Simulation summary

## Sr2MgIn4Ga3 (P-4m2, no. 115)
r2SCAN results
shear modulus of elasticity: 22.6 GPa
Young's modulus: 58.2 GPa
Poisson's ratio (μ): 0.29
ρ: 5.67 g/cm³
bulk modulus (K): 45.5 GPa
universal anisotropy index (5G_V/GR + KV/KR − 6): 0.50

## ordered In4.5Ga0.5Bi (P4/mmm, no. 123)
r2SCAN results
Fermi-level density of states g(EF) in the presence of SOC: 0.43 per eV per atom

## C16H10O6 (P21/c, no. 14)
r2SCAN+rVV10 shifted to the HSE06 gap results
principal refractive index at 589 nm (25° from a): 1.58
refractive index along the b axis at 589 nm: 1.94
refractive index at 589 nm at 46° to the c axis: 1.96

## Mg6Ag5In (Immm)
r2SCAN results
avg. Bader charge (Mg): 1.55 e
avg. Bader charge (Ag): -1.59 e
avg. Bader charge (In): -1.36 e

## YCoIn4Ga (P4/mmm, no. 123)
r2SCAN results
L*: 84
CIE 1976 a* coordinate: -3
yellowness (b*): 1
CIELAB chroma C*: 3

## Mg8Zn2Sn (C2/m, no. 12)
r2SCAN results
bare Drude plasma energy: 5.57 eV
lowest principal unscreened plasma frequency: 5.41 eV
energy of the lowest plasmon mode: 11.72 eV
Q_LSP (−ε′/ε″) at 633 nm: 0.93
absorptance averaged over the solar spectrum in the opaque limit: 22 %
daylight transmittance of a 10 nm film: 14 %

## cubic gallium monoarsenide, interstitial lithium (Li_i)
HSE06 results
remark: shallow levels aren't counted
energetically favoured charge state throughout the gap: 1 e

## RbSmS2 (R-3m, no. 166)
r2SCAN+rVV10 results
Sm–S nearest-neighbor distance: 2.82 Å
Rb–S nearest-neighbor distance: 3.32 Å

## CuAu-ordered Ga0.5Al0.5N (P-4m2, no. 115)
r2SCAN results
ρ: 4.75 g/cm³
E_hull (compound itself excluded from the hull): 16 meV/atom
E_coh: 5.12 eV atom⁻¹

## RuZn3(001) (I4/mmm, no. 139), terminated by half a plane of Zn, with Zn beneath
r2SCAN results
γ_surf: 1.64 J/m2

## Ti2CoAl3 (R-3m)
PBEsol results
formation energy from the elements: -0.43 eV atom⁻¹

## KGdO2 (R-3m, no. 166)
HSE06 results
computed band gap: 5.36 eV

## ZrCoAl3 (Pnma, no. 62)
r2SCAN results
bare Drude plasma energy: 3.03 eV
lowest principal unscreened plasma frequency: 2.05 eV
energy of the lowest plasmon mode: 16.97 eV
absorptance averaged over the solar spectrum in the opaque limit: 48 %
daylight transmittance of a 10 nm film: 27 %
hyperbolic bandwidth: 0.00 eV

## C6H5N2O6Rb (P21/c, no. 14)
HSE06 results
computed min. direct gap: 2.91 eV
computed fundamental gap including spin–orbit effects: 2.91 eV

## K2NaCrF6 (Fm-3m)
r2SCAN+U results
DOS effective mass md* of the conduction band: 4.1 m0
effective density of states at the conduction band edge at 300 K: 2.1e+20 cm^-3
energy separation to the next conduction band of the same spin: 0.19 eV
spin splitting between the conduction band edges: 0.85 eV
hole effective mass: 13 m0
DOS effective mass m*_DOS (holes): 21 m0

## La2Pd3Al9 (Cmcm)
r2SCAN results
ε2 at 3 eV excluding the intraband (Drude) term: 20
ε2 at 5 eV excluding the intraband (Drude) term: 8.5

## Ba(IO3)2 (barium iodate) (C2/c, no. 15), hole transport
r2SCAN + SOC results
maximum power factor divided by relaxation time at 300 K: 13 ×10¹⁰ W/(m K² s)
maximum power factor divided by relaxation time at 600 K: 23 ×10¹⁰ W/(m K² s)
maximum power factor divided by relaxation time at 900 K: 24 ×10¹⁰ W/(m K² s)

## Sc3AlC3 (Pmma, no. 51)
r2SCAN results
EFG Vzz (Al): -3.91 ×10²¹ V/m²
asymmetry parameter η of the Al EFG tensor: 0.08
unsigned quadrupole coupling constant (QCC) of Al: 13.9 MHz
highest ν_NQR(Al): 4.15 MHz

## La3WO6(BO3) (P63, no. 173)
r2SCAN results
u_rms,∥c(O, 298 K): 0.098 Å
u_rms of O perpendicular to c at 298 K: 0.105 Å

## BaSb2B2O7(0001) (R32, no. 155)
r2SCAN+rVV10 results
γ_surf: 0.52 J/m2

## cubic CaGeO3 perovskite (Pm-3m)
r2SCAN results
shear modulus of elasticity: 136 GPa
Young's modulus: 335 GPa
experiment: CaGeO3 (Pnma): shear modulus 109.5 GPa (ultrasonic interferometry with synchrotron X-rays)

## CaPdAl (P4/nmm, no. 129)
LDA results
volume: 20.2 Å^3/atom

## Li2ZrS3 (C2/m)
r2SCAN+rVV10 results
net magnetization: 0.00 Bohr magnetons per atom

## ScNbS4 (C2/m)
HSE06 results
computed band gap: 0.35 eV